Simulation summary

- ordered Bi2S1.5Te1.5 [Cm, monoclinic], Te_Bi (q = 0) (site 3 of 4), 30-atom cell: r²SCAN+D3(BJ) (remark: doubtful: the moment doesn't fit the electron count, so bands are partly filled on this k-mesh) calculated largest energy gap near the Fermi level 0.272 eV, calculated occupied-unoccupied gap 0.000 eV [experiment: undoped Bi2S1.5Te1.5 (alloy, R-3m): band gap = 0.2 eV (ARPES at 10-80 K)]
- Cu4Na2S3 [C2/m, monoclinic], V_Na, site 4i at 0.31 0 0.16, in the growth that favours it most: r²SCAN with HSE06 band edges formation energy in the 0 charge state with the Fermi level at the valence band maximum 0.51 eV, formation energy in the -1 charge state with the Fermi level at the valence band maximum 0.55 eV
- YPd3S4 [Pm-3n]: r2SCAN NN Pd–S separation 2.36 Å, NN Y–S separation 2.89 Å
- NiO5SrY2 [Cmcm, orthorhombic]: r²SCAN+U calculated energy gap 3.47 eV
- Cu2Pd2Sn [I4mm, tetragonal]: HISS calculated energy gap 0.00 eV
- AlMg2Pd3 [Cmmm, orthorhombic]: r2SCAN Pd-4d N(EF) per eV per Pd atom 0.23, Al-3p N(EF) per eV per Al atom 0.49
- glassy In9As40Se51 (at.%): r²SCAN+rVV10 (remark: a learned potential made the glass; its conductivities tend to be high) Cahill–Pohl κ_min at 300 K 0.30 W m-1 K-1, high-temperature k_min from the Cahill model 0.31 W m-1 K-1, compressional wave velocity 2.45 km s⁻¹, transverse acoustic velocity 1.32 km s⁻¹
- C6H2N14O4 [P21/c, monoclinic]: r²SCAN+rVV10 enthalpy of formation 0.22 eV atom⁻¹
- MnNa3OS3 [Cmc21, orthorhombic]: r²SCAN shifted to the HSE06 gap calculated absorption onset relative to the band gap 0.05 eV, direct absorption edge (α = 10 μm⁻¹) 2.27 eV, direct absorption coefficient at 589 nm 7.5 per μm, ideal solar cell efficiency for a 0.5 μm thick absorber with direct absorption only 25.6 %
- MgMn4Nb [F-43m, cubic]: HSE06 average volume per atom 18.2 Å³/atom
- AlNiY [P-62m, hexagonal]: r2SCAN a-axis resistivity at 300 K 58 micro-ohm cm, ρ (I ∥ c) at 300 K 24 micro-ohm cm
- InPd7Te2 [I4/mmm, tetragonal]: r2SCAN unscreened Drude plasma frequency ħω_p 3.38 eV, −ε1/ε2 at 633 nm 0.63, opaque-surface solar absorptance α_sol 37 %, luminous transmittance of a 10 nm thick film 29 %, hyperbolic bandwidth 0.00 eV, average interband dielectric loss factor ε″ over the 800–2500 nm band 48